Simulation summary

DFT (r2SCAN) predicts that Ba3ScNb2O9 [P-3m1] has a spectral reflectance R(λ) at 450 nm of 12 %, a spectral reflectance R(λ) at 550 nm of 9 %, a spectral reflectance R(λ) at 633 nm of 6 % and a spectral reflectance R(λ) at 650 nm of 5 %.
DFT (r2SCAN) gives Sc2TaIr5B2 [P4/mbm] an imaginary dielectric function ε_2 (interband only) at 3 eV of 22 and an imaginary dielectric function ε_2 (interband only) at 5 eV of 13.
r2SCAN+rVV10 predicts that In2SnTe4 [I-4, No. 82] has an average electron effective mass of 0.31 m_e.
GW (G₀W₀@HSE06) gives VS2H [R3m, No. 160] (uniaxial ε_[1-100] = +3%, ε_⊥ = 0) a computed band gap of 1.90 eV.
DFT (r2SCAN) gives Sc2ZrZn2 [Cmcm, No. 63] a fractional change in magnetic moment per fractional change in volume of 2.05 and a bulk modulus B of 84.6 GPa.
DFT (r2SCAN) predicts that BaCaV2O7 [Pnma] has a hole Fröhlich coupling constant of 9.11 and an average longitudinal optical (LO) phonon energy of 36 meV.
DFT (r2SCAN) predicts that Ag7SbSe6 [R3, No. 146] has an average atomic basin volume of silver from Bader analysis of 19.2 Å3, an average atomic basin volume of antimony from Bader analysis of 19.1 Å3 and an average atomic basin volume of selenium from Bader analysis of 27.1 Å3.
DFT (r2SCAN) gives Mg5Zn12Ga2 [C2/m, No. 12] a Fermi-level density of states of 0.27 per eV per atom.
r2SCAN+U gives FeZrTaO6 [P42nm, No. 102] a magnetization M of 0.00 μB per atom.
DFT (r2SCAN) gives Cu2Au5In [I4/mmm] a CIELAB lightness of 82, a CIELAB a* (+ red, − green) of 11, a CIE 1976 b* coordinate of 6 and a CIELAB chroma C* of 12.
DFT (r2SCAN) predicts that HfZnIn [P-6m2, No. 187] has an imaginary dielectric function ε_2 (interband only) at 0.5 eV of 20, an imaginary dielectric function ε_2 (interband only) at 0.75 eV of 24, an imaginary dielectric function ε_2 (interband only) at 1 eV of 29, an imaginary dielectric function ε_2 (interband only) at 1.25 eV of 28, an imaginary dielectric function ε_2 (interband only) at 1.5 eV of 25 and an imaginary dielectric function ε_2 (interband only) at 2 eV of 18.
DFT (r2SCAN) predicts that LiMoO2(PO4) [P21/c, No. 14] has an average QTAIM charge of Li of 0.92 e, an average QTAIM charge of Mo of 2.85 e, an average QTAIM charge of P of 3.89 e and an average QTAIM charge of O of -1.28 e.
DFT (r2SCAN) predicts that EuCu [Pm-3m, No. 221] has an optical dielectric constant (real part, 633 nm) of 2.9 and an ε_2 at 633 nm of 8.0.
DFT (r2SCAN) gives Ra3Ta2O8 [R-3m] an energy above the hull (EAH) of 22 meV per atom, a crystal binding energy relative to isolated atoms of 6.48 eV/atom, a mass density of 8.04 g/cm^3 and a heat of formation with spin-orbit effects included of -3.165 eV/atom.
r2SCAN+U gives NaCaUBr6 [P-31c, No. 163] an energy above the hull (EAH) of 22 meV per atom and a mass density of 4.18 g/cm^3.
DFT (r2SCAN) gives MoCr2MnB4 [Pmm2, No. 25] an EFG tensor eigenvalue V_zz for Mo of -2.27 ×10²¹ V/m², an asymmetry parameter of the electric field gradient at Mo of 0.37, a Mo NQCC (absolute value) of 1.21 MHz, a highest Mo NQR frequency of 0.354 MHz, an EFG tensor eigenvalue V_zz for Mn of 0.88 ×10²¹ V/m² and an asymmetry parameter of the electric field gradient at Mn of 0.03.
MACE-MPA-0 (machine-learned potential) gives NbW4Mo [C2/m, No. 12] a volume of 16.3 A^3/atom.
DFT (r2SCAN) predicts that a (100)-oriented Ca2Zn7Ga surface [Amm2, No. 38] has a surface energy σ of 1.03 J/m^2.
DFT (PBEsol) predicts that the (120) surface of CdBeS2 [Pna21] has a surface energy σ of 0.50 J/m^2.
DFT (r2SCAN) gives Ca3CuIn3Si2 [P-62m] a single-crystal elastic constant C11 of 110 GPa, a single-crystal elastic constant C12 of 35.1 GPa, a single-crystal elastic constant C13 of 31.3 GPa, a single-crystal elastic constant C33 of 113 GPa and a single-crystal elastic constant C44 of 49.6 GPa.
Measurements on Co2TiSn (Fm-3m) find a volume of 13.91 Å³/atom (diffraction). DFT (r2SCAN) gives Co2TiSn [P63/mmc, No. 194] a volume of 14.5 A^3/atom.
DFT (r2SCAN) predicts that Mg2RhAg [P4/mmm, No. 123] (remark: metallic, and in good metals electrons carry most of the heat) has a Pugh's ratio B/G of 2.11, a speed of sound (longitudinal) of 4.74 km s⁻¹, a transverse sound velocity of 2.55 km s⁻¹, an average sound velocity of 2.85 km s⁻¹, a T_D of 335 K and a minimum lattice thermal conductivity of 0.85 W/m·K.
rev-vdW-DF2 predicts that BaSn2As2 [R-3m, No. 166] has an area-normalized exfoliation energy of 36.2 meV Å⁻².
DFT (r2SCAN) predicts that Zn6SeTe5 [Pmm2] has a length of lattice vector a of 4.275 Å, a cell length b of 12.83 Å, a unit-cell edge length c of 6.025 Å, a mass density of 5.573 g/cm^3 and a mean nearest-neighbour (NN) spacing of 2.584 Å.